DFT results

Sn2SSe2Te(110) (space group Imm2), 10.9 Å slab by N12 => work function 4.58 eV
Ba2ZnO3 (space group C2/c), Li on Zn's site, in the growth that favours it most by r²SCAN with HSE06 band edges (remark: further charges may be stable) => formation energy with Fermi level at valence band top (charge -1) 1.64 eV
Be2KBO3F2 (space group R32), (10-10) in-plane biaxial strain of -0.75% by GGA-PBEsol => lowest optical phonon at the zone centre (negative if imaginary) 75.06 cm⁻¹, mean electronic relative permittivity 2.230, long-wavelength refractive index (mean over directions) 1.493; vs experimental value: unstrained Be2KBO3F2 (R32): refractive index 1.472 (single crystal, at 589.3 nm, in the basal plane, oil immersion)
CdCuTl2F6 (space group I4/mmm) by r²SCAN+U => field gradient Vzz (Cd) -6.38 ×10²¹ V/m², field gradient's asymmetry (Cd) 0.00
Ba2In2O5 (space group Pbca) by HSE => calculated least direct gap 3.38 eV; vs experimental value: Ba2In2O5 (Ima2): optical gap 2.94 eV (at an unstated temperature, by diffuse reflectance spectroscopy, on a polycrystal)
InGa2N3 (space group Cc) by r²SCAN => hole mass (at 4° from the normal to the ab plane) 0.68 m_e, hole mass (at 4° from a) 1.2 m_e, hole mass (along b) 1.6 m_e
MoSi2N4/GaS vdW heterojunction by r²SCAN+rVV10 => binding energy 16.48 meV/Å², spacing 3.334 Å, interface dipole -0.071 eV
Fm-3m Co2MnSi(211) on Pnma SrCaSi(001) by r²SCAN+rVV10 => shortest distance across 2.31 Å, interface dipole 1.91 eV
NbTl5S4Cl2 (space group Amm2) by r²SCAN+rVV10 => energy above hull 50 meV/atom, cohesive energy 3.66 eV/atom, density 5.95 g/cm³, formation energy with spin-orbit coupling -0.802 eV/atom
Ti4CrGa3 (space group I4/mmm), V substituting for Ti, 1 in 16 by GGA-PBEsol => substitution energy 0.68 eV
X2-Y2SiO5 (space group C2/c) by r²SCAN => volume 13.4 Å³/atom; vs experimental value: volume 13.32 Å³/atom (diffraction)
ZrCa2O4 (space group Pbam), O self-interstitial (O_{i}), in the growth environment that most promotes this defect by r²SCAN with HSE06 band edges (remark: further charges may be stable) => formation energy with Fermi level in mid gap 1.02 eV